DFT results

## O9P2Ti2 (#2), at 300 K
r2SCAN results
50% quantile of the κL-weighted phonon frequency distribution for a 100 nm grain size: 78 cm-1

## Cl2PRb5Se4 (#38)
r2SCAN+SOC results
SOC-induced split-off energy of the valence band: 0.19 eV
spin-splitting energy ΔE (VB): 6 meV
spin-orbit-induced spin splitting in the conduction band: 0.00 meV

## NaBr(100) grown on PrOCl(001)
r2SCAN+rVV10 with HSE06 band edges results
remark: 4f levels left out
valence band lineup (NaBr measured from PrOCl): 0.388 eV
conduction band lineup (NaBr measured from PrOCl): -0.166 eV

## AlCoNO (#26)
MACE-MPA-0 (machine-learned potential) results
remark: not the ground state
bulk modulus B0: 122 GPa

## BiHgK2O4 (#5)
r2SCAN results
density-of-states mass of conduction electrons: 1.2 m0
effective conduction band density of states (300 K): 3.1e+19 cm^-3
spacing of the two lowest conduction bands in the spin channel of the CBM: 2.06 eV
effective mass (holes): 3.8 m0
valence band DOS mass: 5.6 m0
effective density of states in the valence band at 300 K: 3.3e+20 cm^-3

## Y3VO6 (Cmc21)
r2SCAN+U results
formation energy from the elements: -3.5 eV per atom

## RbSrPuBr6 (P-31c)
r2SCAN+rVV10 results
density-of-states mass of conduction electrons: 15 m0
effective conduction band density of states (300 K): 1.5e+21 cm^-3
spacing of the two lowest conduction bands in the spin channel of the CBM: 0.00 eV
energy offset to the CBM of the other spin channel: 1.68 eV
valence band DOS mass: 22 m0
effective density of states in the valence band at 300 K: 2.6e+21 cm^-3

## KSi2O3N (P6322)
r2SCAN results
electron effective mass m*: 0.48 m0

## LiSn (#10)
r2SCAN results
cell volume per atom: 21 Å³ per atom
observed: volume 20.53 Å³/atom (diffraction)

## Rb4CaCd3Br12 (Im-3m)
r2SCAN+rVV10 shifted to the HSE06 gap results
n∞: 1.83
high-frequency relative permittivity: 3.36
refractive index at 589 nm: 1.89
constringence: 21
lowest photon energy with direct absorption coefficient α_dir ≥ 1 μm⁻¹: 3.49 eV
calculated excess of the optical onset over the energy gap: 0.53 eV

## Cu3In (#194)
PBEsol results
DOS within ~0.4 eV of EF: 0.306 states/eV per atom

## Ga3Os (#136)
r2SCAN results
Os RMS displacement per axis at 0 K: 0.026 Å
Ga RMS displacement per axis at 0 K: 0.043 Å

## La2Ti2O7 (P21)
r2SCAN results
cell volume per atom: 13 Å³ per atom
observed: volume 12.65 Å³/atom (diffraction)

## Nb2O5(001) grown on RuSb2(010)
r2SCAN+rVV10 with HSE06 band edges results
valence band lineup (Nb2O5 measured from RuSb2): -3.22 eV
conduction band lineup (Nb2O5 measured from RuSb2): 0.369 eV

## Mg(10-10)/rhombohedral GeTe(11-20) stack
r2SCAN+rVV10 results
remark: this method failed a lab check: work of separation
work of separation: 1.07 J/m^2

## AgCa6Ir2 (#71)
r2SCAN results
real part of the relative permittivity at 633 nm: -5.3
ε2 at 633 nm: 14

## As2Ba2Cr3O2 (#139)
r2SCAN results
Ba RMS displacement per axis at 0 K: 0.036 Å
Cr RMS displacement per axis at 0 K: 0.045 Å
As RMS displacement per axis at 0 K: 0.043 Å
O RMS displacement per axis at 0 K: 0.061 Å

## Nb3Te2 (#12)
r2SCAN+rVV10 results
total magnetic moment per atom: 0.0 μB per atom

## Hf2SiNi4Ge4 (Immm)
HSE06 results
DOS within ~0.4 eV of EF: 0.315 states/eV per atom

## AgPtF4 (I4/mcm)
r2SCAN results
average net Bader charge per Ag atom: 0.89 e
average net Bader charge per Pt atom: 1.61 e
average net Bader charge per F atom: -0.62 e

## BaCl3Rb (#127)
PBEsol results
formation energy from the elements: -2.3 eV per atom

## Au5GaIn2 (#1)
r2SCAN results
ε2 at 0.5 eV excluding the intraband (Drude) term: 125
ε2 at 0.75 eV excluding the intraband (Drude) term: 91
ε2 at 1 eV excluding the intraband (Drude) term: 55
ε2 at 1.25 eV excluding the intraband (Drude) term: 39
ε2 at 1.5 eV excluding the intraband (Drude) term: 31
ε2 at 2 eV excluding the intraband (Drude) term: 20

## H6LaNaRu (#216), +2.25% shear strain between [001] and [110]
PBEsol results
lowest optical phonon frequency at Γ (imaginary shown as negative): 154.5 cm-1
average high-frequency dielectric constant: 5.555
zero-frequency electronic refractive index (directional average): 2.357

## EuF6LiV (#15)
r2SCAN+U results
calculated bandgap: 0.0 eV